Simulation summary

Crystal & Symmetry & Case & lab value & Method & Remark & Highest Γ-point phonon frequency [cm⁻¹] \\
\hline
γ-TaNO & - & - & TaNO (P21/c): highest zone-centre phonon 835 cm⁻¹ (powder, Raman at ambient conditions) & SevenNet-0+D3(BJ) (machine-learned potential) & without LO-TO splitting & 863 \\
ordered Hg$_{0.4}$Zn$_{0.6}$S$_{0.4}$Te$_{0.6}$ & Imm2, orthorhombic & - & - & DFT-PBEsol & without LO-TO splitting & 267 \\
CoFe$_2$Ge & P4/mmm, tetragonal & - & - & rVV10 & without LO-TO splitting & 280 \\
AlIn$_4$N$_3$P$_2$ & R3m, rhombohedral & - & - & PET-OMat-S (machine-learned potential) & without LO-TO splitting & 690 \\
B3PAsSb & Cm & - & - & DFT-PBEsol & without LO-TO splitting & 763 \\
C15 Co$_2$Ti & - & +3% biaxial strain parallel to (110) & - & DFT-r2SCAN & without LO-TO splitting & 362 \\
Y2Ag2ZnHgGa4 & C222 & - & - & DFT-PBEsol & without LO-TO splitting & 272 \\
TiZnRbOF$_5$ & Imma, orthorhombic & - & - & PBE0 & without LO-TO splitting & 897 \\
Zr$_3$SnCGe$_3$ & P3m1, trigonal & - & - & DFT-PBEsol & without LO-TO splitting & 661 \\
Zn$_5$CdSe$_6$ & R3m, rhombohedral & - & - & DFT-r2SCAN & without LO-TO splitting & 242 \\
AuKCl2 & R-3m, no. 166 & - & - & PBEsol+D3(BJ) & doubtful: it relaxed to a cell whose proportions differ from the given one's by over 8%; without LO-TO splitting & 340 \\
ordered Cd$_{0.2}$Hg$_{0.8}$Se$_{0.2}$Te$_{0.8}$ & R3m, rhombohedral & +3% biaxial strain parallel to (11$\bar{2}$0) & - & Stillinger-Weber (force field) & without LO-TO splitting & 213 \\